* RhRu7 (Fm-3m): vdW-DF density of states within about 0.2 eV of the Fermi level 1.018 states/eV per atom
* CuSbTe2 (Amm2): DFT-r2SCAN density of states within about 0.2 eV of the Fermi level 0.414 states/eV per atom, mean Fermi velocity 6.779 10⁵ m/s
* UPdSn (P63/mmc): DFT-HSE06 density of states within about 0.2 eV of the Fermi level 0.317 states/eV per atom, spin polarisation near the Fermi level 5.95 %, largest spin moment on one atom 2.542 μB; vs observed: UPdSn (antiferromagnetic phase, P63mc): ordered moment 2 μB (for U)
* Al2Pt2Ba (P4/nmm, tetragonal): DFT-PBEsol density of states within about 0.2 eV of the Fermi level 0.577 states/eV per atom
* Si2GeSn (P3m1, trigonal), -3% (10-10) biaxial strain: DFT-r2SCAN density of states within about 0.2 eV of the Fermi level 0.109 states/eV per atom, energy relative to the unstrained cell 23.77 meV/atom, mean in-plane stress, positive in tension -5.338 GPa
* InAg2Sr2, (101) film, ca. 9 Å thick, in the ordered crystal's own setting: DFT-PBEsol density of states within about 0.2 eV of the Fermi level 0.647 states/eV per atom
* Ir5MoV4 (101) surface (P4/mmm, tetragonal), slab thickness = 10.8 Å: DFT-HSE06 density of states within about 0.2 eV of the Fermi level 0.599 states/eV per atom
* Sb2O2Se (Immm, orthorhombic), at 1 GPa: DFT-PBEsol density of states within about 0.2 eV of the Fermi level 0.086 states/eV per atom
* CV2 (P-3m1, trigonal), -1% (11-20) biaxial strain: SCAN (remark: doubtful: the average over energy may be far from the value at the Fermi level itself, and can even change the other way) density of states within about 0.2 eV of the Fermi level 0.416 states/eV per atom
* V4Ta3 (I4/mmm, tetragonal): DFT-HSE06 density of states within about 0.2 eV of the Fermi level 1.158 states/eV per atom
* Al2V (Cmmm, orthorhombic): DFT-HSE06 density of states within about 0.2 eV of the Fermi level 0.385 states/eV per atom, shear modulus (Hill average) 85.44 GPa, Young's modulus (Hill average) 211.4 GPa, Poisson's ratio (Hill average) 0.237, longitudinal speed of sound in a polycrystal 7.823 km/s, transverse speed of sound in a polycrystal 4.591 km/s
* Sn6AuPd3 (R-3m, rhombohedral): TM density of states within about 0.2 eV of the Fermi level 0.346 states/eV per atom